Calculations on a chemically disordered alloy of GaxB1−xN (x = 0.933) (P63mc) with r2SCAN yield a ⟨d_NN(Ga–N)⟩ of 1.94 angstrom and a ⟨d_NN(B–N)⟩ of 1.67 angstrom.
When unstrained SiO2 (quartz, P3121) is measured, the refractive index is 1.55 (average index). When unstrained SiO2 (α-quartz, P3121) is measured, the exciton binding energy is 0.6 eV (single crystal, approximate, absorption edge minus first exciton peak). With HSE06+BSE, we obtain for β-cristobalite SiO2 (I-42d) (-1.2% biaxial strain in the (100) plane) a lowest direct exciton binding energy of 1.317 eV and a real part of the complex refractive index at 589 nm with excitonic effects of 1.530.
With HSE06, we obtain for an interstitial fluorine atom at the interface of In0.25Ga0.75As grown on (001)-oriented GaAs (1.56·10¹⁴ at./cm²) a ΔE (interstitial in GaAs interior minus main interface site) of 0.19 eV, an energy of the interstitial configuration at the interface, measured from the primary interface site of 0.00 eV and a ΔE (interstitial in In0.25Ga0.75As interior minus main interface site) of 0.00 eV.
With r2SCAN+U, we obtain for FeRhF6 (P-31c) a Fe–F nearest-neighbor distance of 1.94 angstrom and a Rh–F nearest-neighbor distance of 1.98 angstrom.
With r2SCAN, we obtain for BaAl2Sn2 (Pnma) a free-carrier plasma frequency of 1.75 eV, a root-mean-square Fermi velocity of 5.01 ×10⁵ m/s, a ρ_0 × λ of 85.0 ×10⁻¹⁶ Ω m², a minimum plasma frequency of 1.16 eV, a maximum plasma energy ħω_p of 2.43 eV and a ρλ product along the best axis of 47.3 ×10⁻¹⁶ Ω m².
Calculations on AuZnIn2 (Amm2) with r2SCAN yield a main component V_zz of the EFG tensor at Zn of 4.77 ×10²¹ V/m², a η_Q(Zn) of 0.02, a Zn NQCC (absolute value) of 14.1 MHz and a highest ν_NQR(Zn) of 4.22 MHz.
Calculations on CaMgAl2 (Fm-3m) with PBEsol yield a polycrystalline P-wave velocity of 5.572 km/s, a v_t (polycrystal) of 2.977 km/s and an elastic-constant Debye temperature T_D of 357.5 K.
With r2SCAN+D3(BJ), we obtain for PdNb2S4Se2 (C2/m) (uniaxial strain ε = -1% along [010]) a minimum optical phonon frequency ω_min at the Γ point (imaginary modes negative) of 79.23 1/cm.
With r2SCAN+rVV10 with HSE06 band edges, we obtain for cubic GaSb (110) deposited on rhombohedral LaAlO3 (11-20) a valence-band edge of the film above that of the substrate of 3.86 eV and a conduction-band edge of the film above that of the substrate of -0.767 eV.
When Dy2Tl (P63/mmc) is measured, the volume is 26.98 Å³/atom (diffraction). Calculations on Dy2Tl (Pmmn) with r2SCAN yield a volume of 27.8 A^3/atom.
Calculations on a N substitutional on Te in indium monotelluride (R-3m) with r2SCAN+rVV10 with HSE06 band edges yield a no. of unpaired electrons for defect charge 0 of 1 and a no. of unpaired electrons for defect charge -1 of 0.00.
With r2SCAN+rVV10, we obtain for HfTiSe3 (P3m1) a computed VBM–CBM gap of 0.00 eV.